Calculated properties

Q: What does revTPSS give for Mg3Ni in P42/mnm?
A: The V/N is 19.5 Å^3/atom.

Task: estimate the HSE06 result for monoclinic Pt₂CoNi in C2/m.
Answer: V/N 13.7 Å^3/atom

Q: What does r2SCAN give for hexagonal LaY₅Al₃ in P6̄2m?
A: The V/N is 27.3 Å^3/atom.

Q: What does r2SCAN+rVV10 give for Tl3La2NdTe6 in C2/m?
A: The V/N is 36.8 Å^3/atom.

Q: What does BEEF-vdW give for trigonal InGa₂AsSb₂ in P3m1?
A: The V/N is 30.8 Å^3/atom.

Task: estimate the SevenNet-0 (machine-learned potential) result for K2MnFeC6N6 in Fm-3m.
Answer: V/N 15.7 Å^3/atom

Task: estimate the HSE06 result for tetragonal Y₂LiSn in P4/mmm.
Answer: V/N 25.6 Å^3/atom

Q: What does vdW-DF2 give for tetragonal Ag₂InGaTe₄ in I4̄2m?
A: The V/N is 36.7 Å^3/atom.

Q: What does PBEsol give for monoclinic Cu₂Sn₂Te₃ in P2₁/c?
A: The V/N is 24.4 Å^3/atom.

Task: estimate the PBEsol result for rhombohedral Ga₄AlBN₆ in R3 (uniaxial [0001] strain of +1%).
Answer: V/N 10.2 Å^3/atom

Experimentally, Rb2NaRhF6 (Fm-3m) has a volume of 15.31 Å³/atom (diffraction).
Task: estimate the r2SCAN result for cubic Rb₂NaRhF₆ in Fm3̄m.
Answer: V/N 15.2 Å^3/atom

Task: estimate the HSE12s result for MnFe2Ni in I4/mmm (+1% biaxial strain in the (001) plane) (remark: doubtful).
Answer: V/N 13.8 Å^3/atom